{"formula": "B1 CaTe", "xc": "PBE+D3(BJ)", "V/N [Å^3/atom]": 31, "experimental value": "volume = 31.93 Å³/atom (diffraction)"}
{"formula": "KCo2ScS4", "sg": "No. 164", "xc": "DFT (r2SCAN)", "net magnetization [Bohr magnetons per atom]": 0.0}
{"formula": "Ti2VC3", "sg": "No. 139", "xc": "PET-MAD-S 1.6 (machine-learned potential)", "formation energy per atom [eV atom⁻¹]": -0.9}
{"formula": "K2Be(CO3)2", "sg": "C2", "xc": "DFT (r2SCAN)", "crystal density [g/cm3]": 2.24, "energy above the convex hull of competing phases [meV per atom]": 5, "energy of cohesion [eV atom⁻¹]": 5.44}
{"formula": "Ti2NbIn", "sg": "No. 123", "xc": "DFT (r2SCAN)", "largest atomic magnetic moment [μ_B]": 0.55, "magnitude of the spin polarization at the Fermi level [%]": 0.0}
{"formula": "Ti2Ga6SiC", "sg": "No. 166", "case": "wavelength: 532, thickness: 10", "xc": "PBEsol, for the best-conducting or the mean polarisation", "lowest plasmon energy (best-conducting or mean polarization) [eV]": 14.45}
{"formula": "ScHSe", "sg": "No. 194", "xc": "DFT (PBE)", "crystal density [g/cm3]": 4.89, "energy above the convex hull of competing phases [meV per atom]": 55, "energy of cohesion [eV atom⁻¹]": 4.20}
{"formula": "RhAl", "sg": "No. 194", "xc": "DFT (r2SCAN)", "B_0 [GPa]": 190}
{"formula": "Sc2Co3Si5", "sg": "P4/mnc", "xc": "DFT (PBEsol)", "V/N [Å^3/atom]": 13}
{"formula": "HfNb3C4", "sg": "No. 166", "xc": "DFT (r2SCAN)", "density of states within about 0.4 eV of the Fermi energy [states/eV per atom]": 0.303}
{"formula": "Ni2GeO4", "sg": "Fd-3m", "xc": "DFT (r2SCAN)", "largest atomic magnetic moment [μ_B]": 1.65, "saturation magnetisation μ_0M_s [T]": 0.00, "min(E_non-FM) − E_FM [meV per magnetic atom]": -4.7, "experimental value": "ordered moment = 2.2 μB (cubic, for Ni, 4.2 K)"}
{"formula": "K2PtP2", "sg": "No. 63", "xc": "DFT (PBE)", "crystal density [g/cm3]": 4.08, "energy of cohesion [eV atom⁻¹]": 3.40}
{"formula": "Th6GeSi2", "sg": "No. 140", "xc": "DFT (r2SCAN)", "crystal density [g/cm3]": 10.20, "energy above the convex hull of competing phases [meV per atom]": 11, "energy of cohesion [eV atom⁻¹]": 6.01, "density of states at the Fermi energy [per eV per atom]": 0.58}
{"formula": "BaZn", "sg": "No. 221", "xc": "DFT (r2SCAN)", "density of states within about 0.2 eV of the Fermi energy [states/eV per atom]": 0.740, "Fermi-surface average of v_F [10⁵ m/s]": 6.335, "ħω_p (directional average) [eV]": 4.957, "direction-averaged ρλ [10⁻¹⁶ Ω m²]": 13.64}
{"formula": "Co3Ni2Rh", "sg": "P-62m", "case": "j: 0.2, double counting: fixed, kelvin: 600", "xc": "PBEsol+DMFT at 600 K with J = 0.2 eV and a fixed double counting", "proportion of states on the magnetic ions at the poorer edge of the DMFT band gap, defined as 0 if the gap is absent or set by a broad band [%]": 0.0}
{"formula": "ordered Na0.5Li1.5Pt", "sg": "No. 187", "xc": "r2SCAN+rVV10", "crystal density [g/cm3]": 8.20, "energy above the convex hull of competing phases [meV per atom]": 95, "energy of cohesion [eV atom⁻¹]": 3.40, "density of states at the Fermi energy [per eV per atom]": 0.24}
{"formula": "HP3-SiS2", "case": "(001) biaxial strain, ε = -1.5%", "xc": "DFT (LDA)", "lowest ω_opt(Γ) (< 0 if imaginary) [cm^-1]": 121.2, "average electronic part of the relative permittivity": 5.853, "directionally averaged long-wavelength refractive index": 2.419, "birefringence (n_e − n_o)": 0.051}
{"formula": "YNbCo2Ge4", "sg": "No. 71", "xc": "DFT (r2SCAN)", "formation energy per atom [eV atom⁻¹]": -0.5}
{"formula": "Ag7Fe2O2Cl9", "sg": "No. 71", "xc": "r2SCAN+U+rVV10", "net magnetization [Bohr magnetons per atom]": 0.0}
{"formula": "NaCuSe", "sg": "No. 129", "case": "(001) slab", "xc": "DFT (PBE)", "E_vac − E_VBM [eV]": 2.5}
{"formula": "Lu3NiCo2O9", "sg": "No. 19", "xc": "r2SCAN+U", "formation energy per atom [eV atom⁻¹]": -2.5}
{"formula": "α-Ti", "sg": "No. 194", "case": "external pressure of 9 GPa", "xc": "PET-MAD-S 1.6 (machine-learned potential)", "V/N [Å^3/atom]": 16, "experimental value": "Ti (P63/mmc) at ambient pressure: volume = 17.64 Å³/atom (diffraction)"}
{"formula": "ThCI3", "sg": "C2/m", "xc": "r2SCAN+rVV10", "crystal density [g/cm3]": 6.05, "energy above the convex hull of competing phases [meV per atom]": 232, "energy of cohesion [eV atom⁻¹]": 4.59}
{"formula": "Cu2RhO3", "sg": "No. 12", "xc": "DFT (r2SCAN)", "V/N [Å^3/atom]": 11}
{"formula": "ordered GaSe0.5S0.5", "sg": "No. 156", "case": "2D form, layer count 2", "xc": "PBE+D3(BJ)", "cleavage energy E_cl [J m⁻²]": 0.3}
{"formula": "Sr9FeO10", "sg": "No. 8", "xc": "r2SCAN+U", "largest atomic magnetic moment [μ_B]": 3.14, "saturation magnetisation μ_0M_s [T]": 0.00, "min(E_non-FM) − E_FM [meV per magnetic atom]": -12}
{"formula": "Tl2Cu2SnS4", "sg": "No. 72", "xc": "r2SCAN+rVV10", "V/N [Å^3/atom]": 22, "experimental value": "volume = 22.58 Å³/atom (175 K, diffraction)"}
{"formula": "KRh2As2", "sg": "No. 139", "xc": "DFT (r2SCAN)", "crystal density [g/cm3]": 6.11, "energy of cohesion [eV atom⁻¹]": 4.20, "density of states at the Fermi energy [per eV per atom]": 0.29}
{"formula": "SbS2", "sg": "C2/m", "xc": "r2SCAN+rVV10", "net magnetization [Bohr magnetons per atom]": 0.0}
{"formula": "Tl2Ba3I8", "sg": "No. 5", "xc": "r2SCAN+rVV10", "B_0 [GPa]": 19}
{"formula": "MnPS3", "sg": "No. 12", "xc": "rVV10", "remark": "not the ground state", "calculated band gap [eV]": 0.0, "experimental value": "band gap = 2.94 eV (layered MPS3 structure, 5 K, optical)"}
{"formula": "B4 ZnO", "case": "(0001) biaxial strain, ε = -2.4%", "xc": "GW (G₀W₀@PBE)", "calculated direct band gap [eV]": 1.938, "experimental value": "unstrained ZnO (P63mc): band gap = 3.4 eV"}